Simulation summary

[r2SCAN+rVV10 with HSE06 band edges] ZnInAsTe in R3m, Zn vacancy: (0/1−) level relative to the valence band maximum = 0.04 eV, (0/1−) level's depth below the conduction band minimum = 0.98 eV, (1−/2−) level relative to the valence band maximum = 0.14 eV, (1−/2−) level's depth below the conduction band minimum = 0.87 eV
[r2SCAN with HSE06 band edges] GeO₄Sr₂ in P2₁/c, vanadium incorporated on the Ge sublattice: E_ZPL (hole capture, initial charge 0) = 3.95 eV, Franck–Condon relaxation energy on hole trapping by the 0 charge state = 1.24 eV, avg. phonon energy (h⁺ capture at q = 0) = 77 meV, lower bound on the Huang–Rhys factor S for hole capture in charge state 0 = 16.2, classical hole capture barrier (q = 0) = 1.48 eV, luminescence band maximum for radiative capture of a hole by the defect with charge 0 = 2.71 eV
[r2SCAN+rVV10 with HSE06 band edges] trigonal lanthanum oxide (0001) with a C-type lutetium oxide (110) overlayer: valence-band offset (Lu₂O₃ minus La₂O₃) = 0.00 eV, conduction-band offset (Lu₂O₃ minus La₂O₃) = 0.44 eV
[r2SCAN] CuIr₃Si₄Zr₂ in P4̄m2: cell length a = 3.925 Å, lattice parameter c = 10.07 Å, theoretical density = 10.00 g/cc, average nearest-neighbour interatomic distance = 2.474 Å
[r2SCAN] Co₂HfZr₂ in P4/mbm: interband part of Im ε(ω) at a photon energy of 3 eV = 15, interband part of Im ε(ω) at a photon energy of 5 eV = 9.5
[r2SCAN+rVV10] Al2SbAs in I-42d: calculated bandgap energy = 1.51 eV
[HSE06 with spin–orbit coupling] β-AsLiSe₂: intrinsic carrier conc. (T = 600 K) = 8.8e+14 cm⁻³, intrinsic carrier conc. (T = 900 K) = 9.3e+16 cm⁻³
[r2SCAN+rVV10] Br₂Tl in Pnna: effective hole mass along the crystallographic c axis = 1.4 m_e, effective hole mass parallel to a = 4.9 m_e, b-axis hole effective mass = 9.3 m_e
[r2SCAN] BaCuF₆ in R3̄m (remark: has imaginary modes; may be too low, without LO-TO splitting): highest lattice vibrational frequency = 597 1/cm
[r2SCAN] CrPt₂Ru in P4/mmm: V_zz(Cr) = 1.02 ×10²¹ V/m², EFG asymmetry parameter η at the Cr site = 0.00, magnitude of the Cr quadrupole coupling constant = 3.71 MHz, frequency of the uppermost Cr NQR line = 1.86 MHz, EFG asymmetry parameter η at the Ru site = 0.00
[r2SCAN] ZnFeP2O7 in P1: ΔE_f = -2.12 eV atom⁻¹
[r2SCAN] C₂Hf₄NZn in R3̄m: interband part of Im ε(ω) at a photon energy of 0.5 eV = 27, interband part of Im ε(ω) at a photon energy of 0.75 eV = 42, interband part of Im ε(ω) at a photon energy of 1 eV = 23, interband part of Im ε(ω) at a photon energy of 1.25 eV = 20, interband part of Im ε(ω) at a photon energy of 1.5 eV = 19, interband part of Im ε(ω) at a photon energy of 2 eV = 16
[r2SCAN] Ag₂O₇V₂ in C2/m: m*_DOS (electrons) = 5.6 m_e, conduction band effective density of states N_c at 300 K = 3.4e+20 cm⁻³, splitting between the lowest CB and the next like-spin CB = 2.24 eV, hole mass = 2.4 m_e, m*_DOS,h = 5.6 m_e, effective DOS N_v (T = 300 K) = 3.3e+20 cm⁻³
[r2SCAN] VRh2Zn in P4/mmm: magnetic moment per atom = 0.26 μ_B/atom
[r2SCAN with HSE06 band edges] O₆Pt₃Zn in Cmmm, vacant Zn site (Va_Zn), assuming phase equilibrium with the bulk decomposition products (remark: further charges may be stable): defect formation enthalpy with the Fermi energy at midgap = 1.15 eV
[r2SCAN with HSE06 band edges] zinc-blende CdS in F-43m, Er on Cd's site, in the growth that favours it most (remark: further charges may be stable): defect formation enthalpy with the Fermi energy at midgap = 0.13 eV
[r2SCAN] BaGe₂P₂ in P4₂mc: n_o = 3.339, refractive index for light polarized along the c axis = 3.202
[r2SCAN+rVV10] α-Al(111)/orthorhombic SrCaGe(001): shortest nearest-neighbor distance across the interface = 2.50 Å, interface dipole barrier = 1.57 eV
[MACE-MPA-0+D3(BJ) (machine-learned potential)] Bi₄Te₃ in R3̄m: lowest optical phonon frequency at Γ (imaginary shown as negative) = 16.04 1/cm
[LDA] Cs₃PbSb₃ in Cm (remark: doubtful: it includes the strain energy of another functional's geometry): ΔE_f = -0.39 eV atom⁻¹
[mTASK] Ge₃Y₅ in P6₃/mcm, Mg incorporated on the Ge sublattice (Mg_Ge), 1/12 substitution: D(E) averaged from about 0.4 eV below to about 0.4 eV above E_F = 0.456 states/eV per atom
[HISS] Ta5Ni4P4 in P-1, neutral P vacancy, 26-atom cell: D(E) averaged from about 0.4 eV below to about 0.4 eV above E_F = 0.305 states/eV per atom
[BLYP+D3(BJ)] CClF₃ in Cmc2₁, pressure: 4 GPa: lowest optical phonon frequency at Γ (imaginary shown as negative) = 33.59 1/cm
[r2SCAN+rVV10 with HSE06 band edges] niobium(110) on a potassium magnesium fluoride (110) (cubic perovskite structure) substrate: electron injection barrier = 2.98 eV
[LDA] CdK₄P₂ in R3̄m: ΔE_f = -0.38 eV atom⁻¹
[r2SCAN] Fe₃Ta in R3m: DOS at E_F with SOC = 0.74 per eV per atom, atomisation energy per atom including spin-orbit effects = 5.40 eV atom⁻¹
[r2SCAN] HoK₃O₈P₂ in P2₁/m: Froehlich coupling parameter of the electron polaron = 3.46, electron polaron binding energy E_p = 174 meV, electron-polaron mass m_pol = 1.2 m_e, average ħω_LO = 48 meV
[r2SCAN+rVV10] C14H17ClN2 in P-1: 3p orbital population per Cl atom (occupied states) = 5.7, centre of gravity of the occupied Cl 3p states with respect to the top of the valence band = -0.89 eV
[MS2] O₂U in Fm3̄m: atomic volume = 13.3 Å^3/atom [measured: volume = 13.63 Å³/atom (diffraction)]
[r2SCAN] half-Heusler NiSbY, (100) face, non-spin-polarized: surface energy γ = 1.29 J/m2
[r2SCAN+rVV10] C14H24Cl12MnN8Nb6 in Fm-3m: pressure coefficient of the band gap dE_g/dP = -289 meV/GPa, calculated band gap volume deformation potential = 9.06 eV, calculated rate of change of the minimum vertical gap with the natural logarithm of volume = 8.98 eV, logarithmic volume derivative of the magnetic moment = -0.04, incompressibility K = 31.4 GPa
[r2SCAN+rVV10] NaPb2LaSe4 in P2/m: electron mass parallel to the b-axis = 0.24 m_e, conduction-band effective mass 20° off the bc-plane normal = 0.63 m_e, effective electron mass at 20° to the c direction = 4.0 m_e